Computed values

1. In5Ga3Te4Se4 (P3m1), -1.5% biaxial strain in the (0001) plane, other dimensions held: r²SCAN+D3(BJ) E(ε) − E(0) 4.084 meV/atom, mean in-plane stress σ∥ (positive = tensile) -1.396 GPa
2. Cd4Te3Se (Pmm2, orthorhombic), N replacing Te, Wyckoff position 2g (0, 0.26, 0.76): r²SCAN+rVV10 with HSE06 band edges (0/1-) thermodynamic transition level above the valence band edge 0.04 eV, (0/1-) thermodynamic transition level below the conduction band edge 1.35 eV
3. P3221 SiO2(10-10)/R3m InGaZnO4(11-20) interface: r²SCAN+rVV10 shortest interatomic distance across the interface 1.64 Å
4. P2/c MgWO4(010)/F-43m BAs(110): r²SCAN+rVV10 with HSE06 band edges valence band offset Ev(MgWO4) − Ev(BAs) -3.70 eV, conduction band offset Ec(MgWO4) − Ec(BAs) -0.644 eV
5. SnAlCuS4 (Imma, orthorhombic): r²SCAN+rVV10 theoretical density 4.27 g/cm3, signed distance to the hull of all other phases (positive above) -16 meV/atom, cohesive energy 4.17 eV per atom; vs experiment: SnAlCuS4 (spinel, Fd-3m): density 4.171 g/cm³ (X-ray density)
6. ZnTi2 (P-62m, hexagonal): HSEsol (remark: doubtful: the cell's symmetry or starting geometry may have kept it from a lower structure) lowest zone-centre optic mode frequency (negative when imaginary) 117.9 cm⁻¹
7. Cd4Hg2STe5 (P3m1), -2% biaxial strain in the (0001) plane: HSE06 cell volume per atom 32.8 Å3/atom
8. ZnHgSe2 (Pnma, orthorhombic): r²SCAN+rVV10 VB1–VB2 splitting 0.12 eV
9. TaNi2–6H-SiC(0001) interface: r2SCAN interfacial energy 1.69 J m⁻²
10. Cr2Cu3CaSb2O12 (Pn-3, cubic): HSE06 clamped-ion dielectric permittivity ε(∞) 4.60, index of refraction 2.14, birefringence 0.000, electronic zero-frequency reflectivity R(0) 0.133, clamped-ion polarisability 27.0 Å³ per formula unit
11. CuAg2AsSe4 (I-42m, tetragonal): r2SCAN ΔHf -0.11 eV per atom
12. copper chromium disulfide (CuCrS2) (R3m, rhombohedral): PBE0 computed bandgap energy 2.39 eV; vs experiment: CuCrS2 (R3m): band gap 0.83 eV (nanostructure, UV-vis-NIR absorption)
13. SnHgS (P21/m, monoclinic): HSE06+SOC Seebeck coefficient S of the undoped material at 300 K along the principal axis of lowest conductivity -32 uV/K, Seebeck coefficient S of the undoped material at 600 K along the principal axis of lowest conductivity -57 uV/K, Seebeck coefficient S of the undoped material at 900 K along the principal axis of lowest conductivity -74 uV/K
14. SnRhMn (P63/mmc, hexagonal), (11-20) slab: r2SCAN surface energy γ 1.28 J m⁻²
15. Rh7Ag (Fm-3m): MACE-MPA-0 (machine-learned potential) ΔHf 0.15 eV per atom
16. VKCsBr6 (Cm, monoclinic): r²SCAN+U+rVV10 E_hull 41 meV/atom, theoretical density 4.14 g/cm3